Calculated properties

LaAg$_3$B$_2$ (P6/mmm) / PET-MAD-S 1.6 (machine-learned potential) / frequency of the lowest Γ-point optical mode (negative values denote imaginary frequencies): 88.26 cm^-1
ZrPtGe (F-43m), under 12 GPa pressure / PBEsol / frequency of the lowest Γ-point optical mode (negative values denote imaginary frequencies): 201.4 cm^-1 / mean phonon thermal conductivity κ$_{ph}$ at a temperature of 300 K: 24.25 W/m-K / average lattice thermal conductivity of the isotopically pure crystal at 300 K: 25.24 W/m-K
B$_2$AsSb (P-4m2), (001)-plane biaxial strain: +3.6% / PBE+D4 / frequency of the lowest Γ-point optical mode (negative values denote imaginary frequencies): 154.8 cm^-1
cadmium chloride (R-3m), +2.4% uniaxial deformation along [11-20] / PET-MAD-S 1.6+D3(BJ) (machine-learned potential) / frequency of the lowest Γ-point optical mode (negative values denote imaginary frequencies): 130.4 cm^-1 / mean phonon thermal conductivity κ$_{ph}$ at a temperature of 300 K: 2.379 W/m-K / in-plane (⊥ c) lattice thermal conductivity at 300 K: 3.063 W/m-K / c-axis lattice thermal conductivity at 300 K: 1.012 W/m-K / average lattice thermal conductivity of the isotopically pure crystal at 300 K: 2.397 W/m-K
HfNiSi (F-43m), under 2 GPa pressure / PBE / frequency of the lowest Γ-point optical mode (negative values denote imaginary frequencies): 240.7 cm^-1
LuPdSb (F-43m), on the lattice of LuNiSb / LDA / frequency of the lowest Γ-point optical mode (negative values denote imaginary frequencies): 182.8 cm^-1
lonsdaleite silicon, +1% uniaxial deformation along [1-100] / SCC-DFTB (tight binding) / frequency of the lowest Γ-point optical mode (negative values denote imaginary frequencies): 125.1 cm^-1
FePt$_2$ (I4/mmm) / EAM (force field) / frequency of the lowest Γ-point optical mode (negative values denote imaginary frequencies): 93.86 cm^-1
IrRhAl$_2$ (P3m1) / PET-OMat-S (machine-learned potential) / frequency of the lowest Γ-point optical mode (negative values denote imaginary frequencies): 68.50 cm^-1
HgH2 (P42/mnm) / PBEsol / frequency of the lowest Γ-point optical mode (negative values denote imaginary frequencies): 30.70 cm^-1
dibarium nitride (R-3m), ε$_{biax}$ = +3% in the (0001) plane, all other strains zero / SevenNet-l3i5 (machine-learned potential) / frequency of the lowest Γ-point optical mode (negative values denote imaginary frequencies): 50.53 cm^-1
Ta$_2$CSi (Pmm2) / PBEsol / frequency of the lowest Γ-point optical mode (negative values denote imaginary frequencies): 108.5 cm^-1
In$_2$GaN$_3$ (Immm) / PET-OMat-S+D3(BJ) (machine-learned potential) / frequency of the lowest Γ-point optical mode (negative values denote imaginary frequencies): -144.4 cm^-1
Ni2Zn2SbAs (P4mm) / PBEsol / frequency of the lowest Γ-point optical mode (negative values denote imaginary frequencies): 89.52 cm^-1
beta-Sn (I41/amd), +2.4% biaxial strain in the (001) plane, other dimensions held / PBEsol / frequency of the lowest Γ-point optical mode (negative values denote imaginary frequencies): 39.31 cm^-1 / phonon-induced electrical resistivity parallel to the basal plane at 300 K: 10.67 uOhm cm / e-ph resistivity at 300 K (I ∥ c): 16.24 uOhm cm / λ$_e$-ph: 0.894 / conduction-electron mean free path at 300 K: 7.429 nm; vs measured: unstrained Sn (I41/amd): resistivity = 13.1 μΩ cm (single crystal, along c, at normal temperature), electron–phonon coupling constant = 0.6 (by McMillan's formula); unstrained Sn (tetragonal, I41/amd): resistivity = 9.9 μΩ cm (single crystal, in the basal plane, 293 K)
ordered In$_{0.5}$Ga$_{0.25}$Al$_{0.25}$Sb (P-42m) / LDA / frequency of the lowest Γ-point optical mode (negative values denote imaginary frequencies): 38.86 cm^-1
LiBGeSe$_4$ (I-4) / PBEsol / frequency of the lowest Γ-point optical mode (negative values denote imaginary frequencies): 68.77 cm^-1 / mean phonon thermal conductivity κ$_{ph}$ at a temperature of 300 K: 4.689 W/m-K / in-plane (⊥ c) lattice thermal conductivity at 300 K: 4.410 W/m-K / average lattice thermal conductivity of the isotopically pure crystal at 300 K: 4.807 W/m-K
CoMoSi$_4$ (P4/mmm) / PBEsol / frequency of the lowest Γ-point optical mode (negative values denote imaginary frequencies): 160.5 cm^-1 / phonon-induced electrical resistivity parallel to the basal plane at 300 K: 33.55 uOhm cm / e-ph resistivity at 300 K (I ∥ c): 41.95 uOhm cm / λ$_e$-ph: 0.384 / conduction-electron mean free path at 300 K: 5.895 nm
Li$_2$Co$_3$TaO$_8$ (R-3m) / PET-OMat-S (machine-learned potential) / frequency of the lowest Γ-point optical mode (negative values denote imaginary frequencies): 91.62 cm^-1
SnOS (P3m1), at the lattice parameters of PtOS / rev-vdW-DF2 / frequency of the lowest Γ-point optical mode (negative values denote imaginary frequencies): 281.1 cm^-1
ordered Sc$_{0.25}$In$_{0.25}$Al$_{0.5}$N (P4mm) / PBEsol / frequency of the lowest Γ-point optical mode (negative values denote imaginary frequencies): 92.73 cm^-1
NaPCO (R3m) / SevenNet-0 (machine-learned potential) / frequency of the lowest Γ-point optical mode (negative values denote imaginary frequencies): 48.98 cm^-1
hcp titanium, (0001)-plane biaxial strain: -0.8% / MEAM (force field) / frequency of the lowest Γ-point optical mode (negative values denote imaginary frequencies): 168.1 cm^-1
SrZnSbF (P4/nmm) / PET-OMAD-S (machine-learned potential) / frequency of the lowest Γ-point optical mode (negative values denote imaginary frequencies): 52.98 cm^-1
AlBN$_2$ (R3m), -0.5% uniaxial deformation along [0001] / PBEsol / frequency of the lowest Γ-point optical mode (negative values denote imaginary frequencies): 300.5 cm^-1 / mean phonon thermal conductivity κ$_{ph}$ at a temperature of 300 K: 31.42 W/m-K / in-plane (⊥ c) lattice thermal conductivity at 300 K: 27.40 W/m-K / average lattice thermal conductivity of the isotopically pure crystal at 300 K: 31.78 W/m-K
HfW3Al2C2 (P3m1) / r2SCAN / frequency of the lowest Γ-point optical mode (negative values denote imaginary frequencies): 61.11 cm^-1
zincblende aluminum phosphide (F-43m), shear strain of +2.25% between the [001] and [110] directions / PBEsol / frequency of the lowest Γ-point optical mode (negative values denote imaginary frequencies): 432.3 cm^-1 / mean phonon thermal conductivity κ$_{ph}$ at a temperature of 300 K: 85.22 W/m-K / average lattice thermal conductivity of the isotopically pure crystal at 300 K: 85.22 W/m-K; vs measured: unstrained AlP (sphalerite, F-43m): thermal conductivity = 92 W/(m K) (300 K)
half-Heusler YNiSb, under 3 GPa pressure / PBEsol / frequency of the lowest Γ-point optical mode (negative values denote imaginary frequencies): 183.0 cm^-1 / average ε$_∞$: 17.98 / mean phonon thermal conductivity κ$_{ph}$ at a temperature of 300 K: 11.26 W/m-K / average lattice thermal conductivity of the isotopically pure crystal at 300 K: 11.59 W/m-K / zero-frequency electronic refractive index (directional average): 4.240 / extraordinary minus ordinary refractive index: 0.000; vs measured: YNiSb (F-43m) at ambient pressure: thermal conductivity = 2.3 W/(m K) (300 K, lattice part)
BeCdSSe (P3m1) / PBEsol / frequency of the lowest Γ-point optical mode (negative values denote imaginary frequencies): 72.20 cm^-1
cubic niobium monocarbide, -1.2% uniaxial deformation along [110] / r2SCAN / frequency of the lowest Γ-point optical mode (negative values denote imaginary frequencies): 508.3 cm^-1
zinc-blende AlAs (F-43m), +0.8% uniaxial strain along [001] / PBEsol / frequency of the lowest Γ-point optical mode (negative values denote imaginary frequencies): 351.9 cm^-1 / mean phonon thermal conductivity κ$_{ph}$ at a temperature of 300 K: 73.58 W/m-K / in-plane (⊥ c) lattice thermal conductivity at 300 K: 73.06 W/m-K / c-axis lattice thermal conductivity at 300 K: 74.62 W/m-K / average lattice thermal conductivity of the isotopically pure crystal at 300 K: 73.58 W/m-K; vs measured: unstrained AlAs (sphalerite, F-43m): thermal conductivity = 84 W/(m K) (300 K); unstrained AlAs (zincblende, F-43m): thermal conductivity = 0.91 W/(cm K) (300 K)
alpha-lithium aluminum oxide (R-3m), -3% uniaxial deformation along [0001] / PET-OMat-S (machine-learned potential) / frequency of the lowest Γ-point optical mode (negative values denote imaginary frequencies): 266.8 cm^-1 / mean phonon thermal conductivity κ$_{ph}$ at a temperature of 300 K: 22.32 W/m-K / in-plane (⊥ c) lattice thermal conductivity at 300 K: 27.82 W/m-K / c-axis lattice thermal conductivity at 300 K: 11.32 W/m-K / average lattice thermal conductivity of the isotopically pure crystal at 300 K: 23.18 W/m-K; vs measured: unstrained LiAlO2 (P41212): thermal conductivity = 13.5 W/(m K) (300 K, experimental value quoted from Ortiz et al.)